BaCu2P4 (space group Cmce) / r²SCAN / computed E_gap 0.00 eV
CsAg3Te2 (space group C2/m) / HSE06 / computed smallest direct gap 1.09 eV
ZrSiP (space group Pnma) / PBEsol / cell volume per atom 16.4 Å³/atom
bismuth(III) telluride (Bi2Te3) (space group Fddd) / PBE / formation energy -0.22 eV per atom [lab value: Bi2Te3 (R-3m): formation enthalpy -78.24 kJ/mol (298 K)]
F-Si(NH)-Si-NH2 surface dimer at ε = +1% / Quantum ESPRESSO (PBE, equivalent core) / ΔEB(Si 2p) of the right atom 0.48 eV
InTe, sheet, two layers, turned 180°, Te over Te / PBEsol+D3 / interlayer binding energy Eb of the two sheets 0.170 J m-2
diamond (carbon) / PBE (remark: without LO-TO splitting) / top zone-centre optical mode 1293 cm⁻¹ [lab value: highest zone-centre phonon 1332 cm⁻¹ (diamond, single crystal, T2g, Raman)]
YBrCl4 (space group P21) / r2SCAN+rVV10 / formation energy -1.83 eV per atom
BaCaB4O8 (space group C2) / r²SCAN / theoretical density 3.31 g/cm3 / signed distance to the hull of all other phases (positive above) 41 meV/atom / cohesive energy Ec 6.57 eV per atom
C15 Laves phase BaRh2 / PBEsol (remark: doubtful) / theoretical density 9.750 g/cm3
3R-zirconium dichloride (space group R3m) / HSE06+D3 / net spin moment 0.00 μB/atom
Fe2Ru6AlSi3 (space group P4/mmm) / r²SCAN / theoretical density 9.02 g/cm3 / signed distance to the hull of all other phases (positive above) 49 meV/atom / cohesive energy Ec 5.90 eV per atom / density of states at the Fermi energy 0.35 per eV per atom
Hf3Ir2Pt13Sn2 (space group P4/mmm) / PBE / cell volume per atom 16.4 Å³/atom
RaPb3 (space group P63/mmc) / PBEsol / formation energy -0.33 eV per atom
NbMo3 (space group P2/m) / r²SCAN / frequency of the lowest Γ-point optical mode (negative values denote imaginary frequencies) 175.5 cm⁻¹
fcc palladium, under 10 GPa / PET-MAD-S 1.6 (machine-learned potential) / cell volume per atom 14.2 Å³/atom [lab value: Pd (Fm-3m) at ambient pressure: volume 14.71 Å³/atom (diffraction)]
Y3Rh2 (space group R-3) / r²SCAN / net spin moment 0.00 μB/atom
LaZn5 (space group P6/mmm) / PBEsol (remark: without LO-TO splitting) / top zone-centre optical mode 219 cm⁻¹
TiRhP (space group Pnma) / r²SCAN / net spin moment 0.00 μB/atom
2H-molybdenum(IV) sulfide / derived from perturbation theory for the dielectric response (r2SCAN) / refractive index for light polarised along the slowest principal axis 3.84 / mean Born effective charge Z* of molybdenum -0.70 e
ScAlN2 (space group R3m), +0.8% uniaxial deformation along [1-100] / PET-MAD-S 1.6 (machine-learned potential) / E(ε) − E(0) 0.544 meV/atom / axial stress under uniaxial loading (tensile positive) 1.715 GPa
RuNiSi4 (space group P4/mmm) / MACE-MPA-0 (machine-learned potential) (remark: doubtful: it relaxed to a cell whose proportions differ from the given one's by over 8%) / Hill shear modulus 27.01 GPa / Hill-averaged Young's modulus 76.91 GPa / stiffness matrix element C11 226.7 GPa / stiffness matrix element C12 122.0 GPa / stiffness matrix element C13 151.0 GPa / stiffness matrix element C33 207.2 GPa
rutile stannic oxide, -1% uniaxial deformation along [001] / AM05 / frequency of the lowest Γ-point optical mode (negative values denote imaginary frequencies) 45.57 cm⁻¹
BaGa2Te4 (space group I-4) / r2SCAN+rVV10 / net spin moment 0.00 μB/atom
Ti2MoRu (space group P4/mmm) / PBEsol / elastic Debye temperature θD 429.5 K
Sr2NiTeO6 (space group Fm-3m) / r²SCAN / net spin moment 0.00 μB/atom
double perovskite Ca2NiWO6 / r2SCAN+U / cell volume per atom 11.5 Å³/atom [lab value: volume 11.50 Å³/atom (diffraction)]
Na2O (space group Fm-3m), at 15 GPa / PBEsol / a-axis lattice constant 5.185 angstrom / theoretical density 2.954 g/cm3 / mean distance to the closest neighbouring atom 2.245 angstrom / minimum distance from Na to its nearest neighbors 2.245 angstrom / maximum distance from Na to its first-shell neighbors 2.245 angstrom / volumetric strain -18.03 % [lab value: Na2O (Fm-3m) at ambient pressure: density 2.395 g/cm³; Na2O (cF12, Fm-3m) at ambient pressure: a = 5.56 Å]
face-centered cubic gold / PBEsol / largest normal-mode wavenumber at the simulation cell's Brillouin-zone center 149.1 cm⁻¹ / Poisson's ratio (Hill) 0.434 / longitudinal sound velocity vl (polycrystalline) 3.284 km s⁻¹ / isotropic aggregate VS 1.123 km s⁻¹ / elastic Debye temperature θD 147.9 K [lab value: Poisson's ratio 0.42 (hard drawn), longitudinal speed of sound 3.24 km/s (approximate), transverse speed of sound 1200 m/s (293 K, hard drawn), Debye temperature 165 K (fcc)]
GaAuPdSn (space group P3m1) / SevenNet-l3i5 (machine-learned potential) / formation energy -0.35 eV per atom
Mg3NF3 (space group Pm-3m), +2.4% biaxial strain in (111), no Poisson relaxation / PBE / frequency of the lowest Γ-point optical mode (negative values denote imaginary frequencies) 194.7 cm⁻¹
elpasolite K2LiScF6 / evGW0 from PBE / minimum direct band gap (evGW0) 12.43 eV